Calculated properties

monoclinic CoCuF6 [P21/c] by DFT-r2SCAN → total magnetic moment per atom 0.00 μ_B/atom
cubic BaH6IrTl [F-43m] by DFT-r2SCAN → density 6.85 g/cm^3, energy relative to competing phases 24 meV/atom, atomization energy per atom 3.24 eV atom⁻¹
cubic ceria by WC → calculated band gap 1.93 eV [experimental value: band gap 3.2 eV (fluorite, single crystal, UV-visible absorption)]
BaCuGa3 [I4mm] by r²SCAN, for the best-conducting or the mean polarisation → lowest plasmon energy (best-conducting or mean polarization) 11.89 eV
HfCo3B2 [P6/mmm] by DFT-r2SCAN → density 10.40 g/cm^3, energy relative to competing phases 47 meV/atom, atomization energy per atom 5.98 eV atom⁻¹, density of states at the Fermi level 0.327 per eV per atom
Cs2LiInCl6 [Fm-3m] by r²SCAN+rVV10 → total magnetic moment per atom 0.00 μ_B/atom
monoclinic ErO6RuSr2 [P21/c] by DFT-r2SCAN (remark: 4f levels left out) → calculated min. direct gap 1.26 eV
rhombohedral LaO2Rb [R-3m], at a pressure of 2.5 GPa by PET-OMAD-S (machine-learned potential) → average volume per atom 18.6 Å^3/atom [experimental value: LaO2Rb (R-3m) at ambient pressure: volume 19.82 Å³/atom (diffraction)]
Mn5Fe2O4S4 [I-4m2] by DFT-r2SCAN → average volume per atom 15.9 Å^3/atom
rhombohedral Bi2KPo2 [R-3m] by r²SCAN+rVV10 → total magnetic moment per atom 0.00 μ_B/atom
hexagonal Ag2Ca3Pb3Zn [P-6m2] by DFT-r2SCAN → enthalpy of formation -0.42 eV atom⁻¹
rhombohedral ordered CoSi0.25Ge0.75 [R3], Fe_Co defect (next to 6 Co, 6 Ge and 1 Si), 6.25% Fe doping, in-plane biaxial strain of -1%, (0001) orientation (pseudocubic {111}) by DFT-PBEsol → a-axis length 6.351 angstrom, unit-cell edge length c 7.888 angstrom, mean distance between the dopant and its 13 nearest neighbours 2.587 angstrom, volumetric strain based on volume per atom 0.074 %
CsCdP [P63/mmc] by r²SCAN, harmonic → lowest Γ-point optical phonon frequency (r2SCAN, negative if imaginary) 42 1/cm, highest optical phonon frequency at the Gamma point calculated with r2SCAN without LO/TO splitting 262 1/cm, r2SCAN frequency of the softest cell-doubling mode (imaginary shown as negative) 24 1/cm, r2SCAN imaginary soft-mode frequency (most negative value, 0 if none) 0 1/cm, maximum phonon frequency (r2SCAN) 317 1/cm, r²SCAN mean phonon frequency 121 1/cm
orthorhombic IrMn2 [Pnma], double counting: fixed, kelvin: 600 by PBEsol+DMFT at 600 K with a fixed double counting → magnetic-ion PDOS normalized to the total DOS at the poorer DMFT gap edge (0 when the gap is absent or determined by a wide band) 0.0 %
monoclinic Bi3I9La2Te3 [Cm] by HSE06+D3 → total magnetic moment per atom 0.00 μ_B/atom
tetragonal Al2RhRu [P4/mmm], (2,2) superlattice by revPBE → enthalpy of formation -0.90 eV atom⁻¹